Computed values

K3AmSi2O7 (space group Cmcm, no. 63) by r2SCAN => site moments (Am) 5.43 μB
La5In2Ge2 (space group Cmce, no. 64) by r2SCAN => largest spin moment within a sphere 0.11 μB
Fe4Pt5Al (space group P4/mmm, no. 123) by r2SCAN => plasma frequency 5.99 eV, rms Fermi velocity 6.28 ×10⁵ m/s, resistivity times mean free path 10.4 ×10⁻¹⁶ Ω m², lowest plasma frequency 5.71 eV, highest plasma frequency 6.12 eV, resistivity times mean free path along best axis 9.11 ×10⁻¹⁶ Ω m²
L12 Ni3Sn, -0.8% strain applied along the [001] axis by SCAN+rVV10 => volume 12.3 Å³/atom; vs experiment: unstrained Ni3Sn (Pm-3m): volume = 13.03 Å³/atom (diffraction)
CeGa (space group Cmcm, no. 63) by r2SCAN => field gradient Vzz (Ga) -2.49 ×10²¹ V/m², field gradient's asymmetry (Ga) 0.82, quadrupole coupling size (Ga) 10.3 MHz, highest NQR line (Ga) 5.70 MHz
Sr2V2OF10 (space group Cmce, no. 64) by HSE06 => sizes of the largest moments within atomic spheres (V) 1.18 μB
CrF3 (chromium trifluoride) (space group R-3c, no. 167) by Boltzmann equation in the hybrid HSE06 => mean width of the phonons, as a share of their frequency, in HSE06 at 300 K 1.5 %
TaNbCo4 (space group F-43m, no. 216) by r2SCAN => unscreened plasma energy of free electrons 3.04 eV, lowest plasmon 9.18 eV, plasmonic quality −ε1/ε2 at 633 nm 0.08, sunlight absorbed by an opaque piece 35 %, daylight through a 10 nm film 18 %, mean interband ε2 from 800 to 2500 nm 72
Na2ThF6 (space group P321) by r2SCAN => elastic constant (C11) 81.8 GPa, elastic constant (C12) 39.2 GPa, elastic constant (C13) 35.2 GPa, elastic constant (C33) 151 GPa, elastic constant (C44) 31.9 GPa, elastic constant (C14) -3.1 GPa
GeSi2 (space group I-4m2, no. 119), (001) plane strained biaxially by -3%, remaining dimensions unchanged by r2SCAN => computed band gap 0.47 eV
NaCdZr2F11 (space group C2/m) by r2SCAN => field gradient Vzz (Na) 1.53 ×10²¹ V/m², field gradient's asymmetry (Na) 0.52, quadrupole coupling size (Na) 3.85 MHz, highest NQR line (Na) 2.01 MHz, field gradient Vzz (Cd) -2.16 ×10²¹ V/m², field gradient's asymmetry (Cd) 0.20
Pb2PdCl6 (space group P2_1/c, no. 14) by r2SCAN and r2SCAN+rVV10 => static permittivity 22.1